Simulation summary

When Fe$_2$NiPd (No. 123) is calculated with DFT (r2SCAN), the saturation magnetisation μ_0M_s is 1.64 T and the spin polarisation P(E$_F$) is -54 %.
We ran DFT (r2SCAN) on Sr$_3$NbO$_6$ (No. 14) and found that its saturation magnetisation μ_0M_s is 0.076 T and its spin polarisation P(E$_F$) is -99 %.
We ran r2SCAN+U+rVV10 on RbSn$_2$VF$_8$ (No. 2) and found that its saturation magnetisation μ_0M_s is 0.12 T.
When Cu$_2$Mn$_3$TiS$_8$ (No. 166) is calculated with DFT (r2SCAN), the saturation magnetisation μ_0M_s is 0.52 T and the spin polarisation P(E$_F$) is 99 %.
When TiVO4 (C2221) is calculated with r2SCAN+U, the saturation magnetisation μ_0M_s is 0.17 T.
When Zr$_2$V$_4$Zn$_3$C$_3$ (No. 15) is calculated with DFT (r2SCAN), the saturation magnetisation μ_0M_s is 0.069 T and the spin polarisation P(E$_F$) is -10 %.
We ran DFT (r2SCAN) on La$_4$ScAg$_3$ (No. 47) and found that its saturation magnetisation μ_0M_s is 0.017 T and its spin polarisation P(E$_F$) is 10 %.
We ran DFT (r2SCAN) on Mg$_4$Zr$_3$ (No. 139) and found that its saturation magnetisation μ_0M_s is 0.044 T and its spin polarisation P(E$_F$) is -8 %.
In the lab, BiCu3Cr4O12 (A-site ordered quadruple perovskite, low-temperature charge-disproportionated phase, C2/m) shows a saturation moment per atom of 0.25 μB (powder, SQUID magnetometry). We ran r2SCAN+U on BiCu3Cr4O12 (Im-3) and found that its saturation magnetisation μ_0M_s is 0.36 T and its spin polarisation P(E$_F$) is 100 %.
When Ba$_4$MgPu$_3$O$_{12}$ (No. 12) is calculated with r2SCAN+U, the saturation magnetisation μ_0M_s is 0.15 T.
We ran DFT (r2SCAN) on Pd$_{15}$PtCu$_4$ (No. 123) and found that its saturation magnetisation μ_0M_s is 0.11 T and its spin polarisation P(E$_F$) is -19 %.
We ran DFT (r2SCAN) on Fe$_3$NiAs$_8$ (No. 10) and found that its saturation magnetisation μ_0M_s is 0.003 T and its spin polarisation P(E$_F$) is 49 %.
We ran DFT (r2SCAN) on Cu$_4$FeSe$_4$ (No. 121) and found that its saturation magnetisation μ_0M_s is 0.27 T and its spin polarisation P(E$_F$) is 100 %.
We ran DFT (r2SCAN) on EuAgW$_2$O$_8$ (No. 12) and found that its saturation magnetisation μ_0M_s is 0.45 T.
We ran r2SCAN+U on CeAl$_2$AmO$_6$ (No. 44) and found that its saturation magnetisation μ_0M_s is 0.77 T and its spin polarisation P(E$_F$) is 100 %.
We ran DFT (r2SCAN) on WMo$_2$Cr (No. 216) and found that its saturation magnetisation μ_0M_s is 0.054 T and its spin polarisation P(E$_F$) is -15 %.
When Ca$_2$CdOsO$_6$ (No. 146) is calculated with DFT (r2SCAN), the saturation magnetisation μ_0M_s is 0.18 T and the spin polarisation P(E$_F$) is 100 %.
When Ba$_2$WF$_8$ (No. 12) is calculated with r2SCAN+U, the saturation magnetisation μ_0M_s is 0.12 T.
We ran DFT (r2SCAN) on Ca$_3$MnN$_4$ (No. 31) and found that its saturation magnetisation μ_0M_s is 0.094 T and its spin polarisation P(E$_F$) is 100 %.
When tetragonal CeFe2Si2 (I4/mmm) is calculated with DFT (r2SCAN), the saturation magnetisation μ_0M_s is 0.84 T and the spin polarisation P(E$_F$) is 49 %.
When La$_5$Al$_2$Sn (No. 140) is calculated with DFT (r2SCAN), the saturation magnetisation μ_0M_s is 0.007 T and the spin polarisation P(E$_F$) is -22 %.
We ran r2SCAN+U on Mn7CrO16 (P2/m) and found that its saturation magnetisation μ_0M_s is 1.01 T.
We ran DFT (r2SCAN) on AgRuTaO$_6$ (No. 149) and found that its saturation magnetisation μ_0M_s is 0.21 T and its spin polarisation P(E$_F$) is 97 %.
We ran DFT (r2SCAN) on Co$_2$Pd (No. 164) and found that its saturation magnetisation μ_0M_s is 1.27 T and its spin polarisation P(E$_F$) is -66 %.
When CeGa (Cmcm) is calculated with DFT (r2SCAN), the saturation magnetisation μ_0M_s is 0.27 T and the spin polarisation P(E$_F$) is 58 %.
We ran r2SCAN+rVV10 on LaCo (R-3m) and found that its saturation magnetisation μ_0M_s is 0.46 T and its spin polarisation P(E$_F$) is 22 %.
We ran DFT (r2SCAN) on Zr$_4$CuC$_2$S (No. 187) and found that its saturation magnetisation μ_0M_s is 0.067 T and its spin polarisation P(E$_F$) is 26 %.
We ran DFT (r2SCAN) on LaTaSn (No. 129) and found that its saturation magnetisation μ_0M_s is 0.091 T and its spin polarisation P(E$_F$) is 38 %.
We ran r2SCAN+U+rVV10 on Rb$_2$InTiCl$_6$ (No. 14) and found that its saturation magnetisation μ_0M_s is 0.039 T.
We ran r2SCAN+rVV10 on AgUBr$_6$ (No. 162) and found that its saturation magnetisation μ_0M_s is 0.045 T.
When Ba$_3$Ce$_2$NpN$_6$ (No. 12) is calculated with DFT (r2SCAN), the saturation magnetisation μ_0M_s is 0.12 T and the spin polarisation P(E$_F$) is 65 %.
We ran r2SCAN+rVV10 on Cu$_2$PuBr$_6$ (No. 14) and found that its saturation magnetisation μ_0M_s is 0.18 T.